We ran r²SCAN on ZrTa2B6 (P6/mmm) and found that its field gradient Vzz (Zr) is 3.14 ×10²¹ V/m², its field gradient's asymmetry (Zr) is 0.00, its quadrupole coupling size (Zr) is 13.4 MHz, its highest NQR line (Zr) is 4.01 MHz, its field gradient Vzz (Ta) is 11.7 ×10²¹ V/m² and its field gradient's asymmetry (Ta) is 0.00.
When BiSBr (P63mc) is calculated with r²SCAN+D3(BJ), the lowest optical phonon at the zone centre (negative if imaginary) is 19.30 cm⁻¹, the mean lattice thermal conductivity at 300 K is 2.329 W/(m K), the lattice thermal conductivity across the c axis at 300 K is 3.169 W/(m K), the lattice thermal conductivity along the c axis at 300 K is 0.649 W/(m K) and the mean lattice thermal conductivity at 300 K with a single isotope of each element is 2.339 W/(m K).
We ran r²SCAN+rVV10 on NaSmTe2 (R-3m) and found that its isochoric specific heat at 298 K is 0.227 J/(g K).
We ran r²SCAN on Er2Fe12P7 (Pm) and found that its elastic constant (C11) is 208 GPa, its elastic constant (C12) is 87.7 GPa, its elastic constant (C13) is 62.1 GPa, its elastic constant (C22) is 197 GPa, its elastic constant (C23) is 79.5 GPa and its elastic constant (C33) is 236 GPa.
When a Mg2La3In4(110) slab (C2/m) (9.0 Å film) is calculated with HSE (remark: doubtful: it includes the strain energy of another functional's geometry), the surface energy is 0.82 J/m².
We ran HSE06 + SOC on electrons in the conduction band of Föppl-structure dilithium peroxide and found that its Seebeck coefficient at 900 K (doping 1e+18 per cm³) is -680 μV/K, its Seebeck coefficient at 900 K (doping 1e+19 per cm³) is -482 μV/K, its Seebeck coefficient at 900 K (doping 1e+20 per cm³) is -287 μV/K and its Seebeck coefficient at 900 K (doping 1e+21 per cm³) is -119 μV/K.
When monolayer Mg(OH)2 stacked on monolayer BiClTe is calculated with HSE06 with r²SCAN's spin-orbit shift, the calculated upper sheet's gap is 4.69 eV.
We ran GGA-PBEsol on wurtzite indium mononitride (-0.8% uniaxial strain along [11-20]) and found that its volume is 15.3 Å³ per atom. When unstrained InN (P63mc) is measured, the volume is 15.39 Å³/atom (diffraction).
When LaBiS (I4/mmm) is calculated with r²SCAN+rVV10, the calculated band gap with spin-orbit coupling is 0.00 eV.
We ran r²SCAN on a La2Cu2In(201) slab (P4/mbm) (terminated by Cu over La) and found that its surface energy is 0.90 J/m².
We ran r²SCAN on ScPdCu (Cmcm) and found that its resistivity times mean free path along worst axis is 13.5 ×10⁻¹⁶ Ω m².
When free holes in BaSnS2 (P21/c) is calculated with HSE06 + SOC, the Seebeck coefficient at 300 K (doping 1e+18 per cm³) is 465 μV/K, the Seebeck coefficient at 300 K (doping 1e+19 per cm³) is 271 μV/K, the Seebeck coefficient at 300 K (doping 1e+20 per cm³) is 112 μV/K and the Seebeck coefficient at 300 K (doping 1e+21 per cm³) is 47 μV/K.
We ran r²SCAN+U on Sr4NiSb3O12 (Im-3m) and found that its absorption of a small sphere in water (400 to 700 nm) is 4.6 μm²/μm³ and its absorption of a small sphere in water (700 to 1350 nm) is 9.1 μm²/μm³.
We ran r²SCAN on Sc2Pd4GaSn (R-3m) and found that its resistivity times mean free path along worst axis is 14.5 ×10⁻¹⁶ Ω m².
We ran HSE on Li3Pa2US6 (C2/m) and found that its calculated band gap is 0.00 eV.
We ran r²SCAN on Pd migration by the interstitial mechanism in MoS2 (bulk 2H, charge 0) (remark: this method missed its lab check) and found that its migration barrier (within the (0 0 1) plane) is 0.59 eV.
We ran r²SCAN on the Hg_Ag defect in KAgF6 (R-3m) (1 in 4) (remark: doubtful: two programs disagree under PBEsol) and found that its mean distance from the doped site to its 6 nearest neighbours is 2.012 Å.
When a WC (11-20) contact on NiTiO3 (0001) is calculated with r²SCAN+rVV10 with HSE06 band edges (remark: this method failed a lab check: a barrier's change between two metals on one substrate), the electron barrier is 0.88 eV and the hole barrier is 3.29 eV.
We ran r²SCAN on ScZrMnCo3 (R3m) and found that its elastic constant (C11) is 233 GPa, its elastic constant (C12) is 101 GPa, its elastic constant (C13) is 79.6 GPa, its elastic constant (C33) is 205 GPa, its elastic constant (C44) is 44.9 GPa and its elastic constant (C14) is 23.0 GPa.
When La2PdPtP2 (P-6m2) is calculated with r²SCAN, the shear modulus is 48.3 GPa, the Young's modulus is 127 GPa, the Poisson ratio is 0.32, the density is 8.38 g/cm³, the hydrostatic bulk modulus is 113 GPa and the universal anisotropy index is 0.12.
We ran r²SCAN+rVV10 on a NdZn (110)/TiC (100) stack, lattice match 2 and found that its work of separation is 2.15 J/m², its shortest distance across is 1.98 Å and its contact potential is -1.28 eV.
When V5WC3 (P3m1) is calculated with MACE-MPA-0 (machine-learned potential) (remark: without LO-TO splitting), the top optical phonon is 559 cm⁻¹.
When Mg2AsN3 (Cmc21) is calculated with r²SCAN shifted to the HSE06 gap, the onset of direct absorption at 1 per μm is 4.27 eV, the calculated onset above band gap is 0.17 eV, the onset of direct absorption at 10 per μm is 5.21 eV, the direct absorption at 589 nm is 0.00 per μm and the efficiency of an ideal solar cell 0.5 μm thick by direct absorption is 0.0 %.
When CaSi2B2O8 (P-1) (at 600 K) is calculated with r²SCAN, the lattice thermal conductivity within one 100 nm grain (a) is 3.0 W/(m K), the lattice thermal conductivity within one 100 nm grain (b) is 2.8 W/(m K) and the lattice thermal conductivity within one 100 nm grain (c) is 2.9 W/(m K).